First-principles data

HSE12+SOC run on 1T-titanium diselenide (space group P-3m1) finished: calculated band gap = 0.00 eV [lab value: band gap = 0.07 eV]
DFT-r2SCAN run on HfZrAg (space group P4/nmm) finished: calculated band gap = 0.00 eV
DFT-r2SCAN run on Ta4CoSi (space group I422), +1.6% uniaxial strain along [110], other dimensions held finished: calculated band gap = 0.00 eV
DFT (LDA) run on tetragonal Ag2SbAlSe4 (space group I-4) finished: calculated band gap = 0.78 eV
DFT-HSE06 run on tetragonal SrCu2O2 (space group I41/amd), +1% biaxial strain parallel to (110) finished: calculated band gap = 3.19 eV [lab value: unstrained SrCu2O2 (I41/amd): band gap = 3.34 eV (polycrystal, spectroscopic ellipsometry)]
HSE06+D3(BJ) run on trigonal Ti3Se2Te4 (space group P-3m1), in the Zr3Se2Te4 lattice finished: calculated band gap = 0.00 eV
DFT-HSE06 run on cubic CrPS (space group P213) finished: calculated band gap = 2.21 eV
DFT-HSE06 run on hexagonal ScAlCO (space group P63mc), uniaxially strained by +1.6% along [1-100], zero transverse strain finished: calculated band gap = 2.14 eV